First-principles data

Ba₈Sr₆Ir (R-3) by r²SCAN -> bulk modulus 10 GPa
FePt₂Ni₄ (C2/m) by PET-OMat-S (machine-learned potential) (remark: without LO-TO splitting) -> top optical phonon 259 cm⁻¹
Ba₄SbBiO (I4mm) by TASK -> calculated band gap 1.75 eV
TlNpTaO6 (Imma) by r²SCAN -> sizes of spin moments (with spin-orbit coupling, Np) 0.94 μB
ZrNi₄Ag (F-43m) by r²SCAN -> states at the Fermi level per eV per atom of its element (Zr 4d) 0.26, states at the Fermi level per eV per atom of its element (Ni 3d) 0.75, states at the Fermi level per eV per atom of its element (Ag 4d) 0.029
junction between MgₓZn₁₋ₓO (x = 0.3125) and ZnO on GaN(10−10) by HSE06 + spin-orbit coupling -> electron barrier from the first layer into the second -0.390 eV, calculated first layer's gap 3.129 eV, calculated second layer's gap 2.475 eV
orthorhombic europic fluoride by r²SCAN (remark: without LO-TO splitting) -> top optical phonon 479 cm⁻¹
orthorhombic indium orthovanadate by revPBE -> lattice constant a 5.825 Å, lattice constant b 8.803 Å, lattice constant c 6.801 Å [measured: a = 5.765, b = 8.542, c = 6.592 Å (on the paper's own axes)]
Sr₂CaO₃ (P-3m1), Ca(Sr) center, growth conditions most conducive to defect formation by r²SCAN with HSE06 band edges -> formation energy with Fermi level at valence band top (charge 0) 0.10 eV
KHg2AlBr4 (P1) by r²SCAN+rVV10 -> distance to the next valence band 1.60 eV
RhPtGe (F-43m) by PET-OMat-S (machine-learned potential) -> lowest optical phonon at the zone centre (negative if imaginary) 173.5 cm⁻¹
HfCo₄Ge₃ (I4/mmm) by GGA-PBEsol (remark: without LO-TO splitting) -> top optical phonon 274 cm⁻¹
SiSeS (P21/c), Ti on Si's site by r²SCAN+rVV10, against HSE06's band edges -> defect's acceptor level, above the valence-band top 2.66 eV, defect's deepest level, from the nearer band edge 1.03 eV
Heusler ScPd₂Sn by r²SCAN -> rms displacement along one axis at 0 K (Sc) 0.046 Å, rms displacement along one axis at 0 K (Pd) 0.047 Å, rms displacement along one axis at 0 K (Sn) 0.037 Å
Ba₄Ag₂Mn₂O₂(AsO₃)(AsO₄)₃ (P1) by r²SCAN+U -> magnetisation 0.21 T
Zr₂SiP₃ (P-4m2) by r²SCAN -> colour CIELAB (L*) 74, colour CIELAB (a*) 0.00, colour CIELAB (b*) -2, colour CIELAB (C*) 2